First-principles data

| Crystal | Space group | expt. | Theory | Result |
|---|---|---|---|---|
| post-perovskite calcium stannate | - | CaSnO3 (Pnma): bulk modulus 167.2 GPa (powder, ultrasonic interferometry) | r2SCAN | B_0 150 GPa |
| PbVO2(PO4) | P21/c | - | r²SCAN shifted to the HSE06 gap | long-wavelength refractive index 2.10; ε_∞ 4.40; index of refraction n for 589 nm light 2.18; Δn(λ → ∞) 0.159; birefringence (λ = 589 nm) 0.184; Abbe's number 18 |
| fcc Cu(111) on orthorhombic VB(010) | - | - | r²SCAN+rVV10 | ideal work of separation 3.82 J/m2; minimum atom–atom distance between film and substrate 2.37 angstrom |
| lanthanum disilicide | P42/mmc | LaSi2 (I41/amd): formation enthalpy -44.4 kcal/mol (298 K) | r2SCAN | ΔH_f -0.69 eV atom⁻¹ |